DFT results

| crystal | space group | method | result | observed |
|---|---|---|---|---|
| Ba<sub>2</sub>In<sub>2</sub>O<sub>5</sub> | C2/m | r2SCAN + SOC | bandgap (r2SCAN, SOC included) 2.32 eV | Ba2In2O5 (Ima2): optical gap = 2.94 eV (at an unstated temperature, by diffuse reflectance spectroscopy, on a polycrystal) |
| NpSe2S | P21/m | r2SCAN+rVV10 | average electron effective mass 8.80 m₀ | - |
| Rb3Y2US6 | C2/m | HSE06 | calculated energy gap 0.97 eV | - |
| Au<sub>3</sub>F<sub>8</sub> | P2<sub>1</sub>/c | HSE06 | largest unsigned sphere-projected magnetic moment among gold sites 0.62 Bohr magnetons | - |